{"compound": "LiFe4VO8", "space_group": "C2/m", "method": "r²SCAN+U", "maximum local moment m_max [μ_B]": 3.95, "μ_0M [T]": 0.16}
{"compound": "spinel MnIn2O4", "method": "PBE", "maximum local moment m_max [μ_B]": 3.98, "μ_0M [T]": 0.00, "energy advantage of parallel spin alignment over the best alternative arrangement [meV per magnetic atom]": -23}
{"compound": "orthorhombic Sr3Fe2O5", "space_group": "No. 71", "method": "r²SCAN+U+rVV10", "maximum local moment m_max [μ_B]": 3.37, "μ_0M [T]": 0.00, "energy advantage of parallel spin alignment over the best alternative arrangement [meV per magnetic atom]": -108, "experiment": "ordered moment 2.76 μB (for Fe, 1.4 K, neutron powder diffraction)"}
{"compound": "rhombohedral Ca2MnMoO6", "space_group": "No. 146", "method": "r2SCAN", "maximum local moment m_max [μ_B]": 3.87, "μ_0M [T]": 0.00, "energy advantage of parallel spin alignment over the best alternative arrangement [meV per magnetic atom]": -23.3}
{"compound": "monoclinic FePO4 (iron phosphate)", "space_group": "No. 7", "method": "r²SCAN+U", "maximum local moment m_max [μ_B]": 3.85, "μ_0M [T]": 0.00, "energy advantage of parallel spin alignment over the best alternative arrangement [meV per magnetic atom]": -14, "experiment": "FePO4 (Pnma): ordered moment 4.15 μB (for Fe, at 2 K, by neutron diffraction, on a powder)"}
{"compound": "MnSe2", "space_group": "Pnnm", "method": "r2SCAN", "maximum local moment m_max [μ_B]": 4.31, "μ_0M [T]": 0.00, "energy advantage of parallel spin alignment over the best alternative arrangement [meV per magnetic atom]": -86, "experiment": "MnSe2 (P-3m1): saturation moment per atom 1.3 μB (monolayer, film, approximate, MBE-grown on GaSe-seeded GaAs); MnSe2 (pyrite, Pa-3): ordered moment 5 μB (for Mn)"}
{"compound": "cubic CrFeCoSi", "space_group": "No. 216", "method": "r2SCAN", "maximum local moment m_max [μ_B]": 1.75, "μ_0M [T]": 0.81, "absolute spin polarisation at the Fermi level [%]": 100, "energy advantage of parallel spin alignment over the best alternative arrangement [meV per magnetic atom]": 21, "experiment": "CrFeCoSi (alloy, Fm-3m): saturation moment per atom 0.705 μB (saturation magnetization)"}
{"compound": "orthorhombic V2Ni3Sb3", "space_group": "No. 44", "method": "r²SCAN+rVV10", "maximum local moment m_max [μ_B]": 1.18, "μ_0M [T]": 0.00, "absolute spin polarisation at the Fermi level [%]": 0.0, "energy advantage of parallel spin alignment over the best alternative arrangement [meV per magnetic atom]": -28}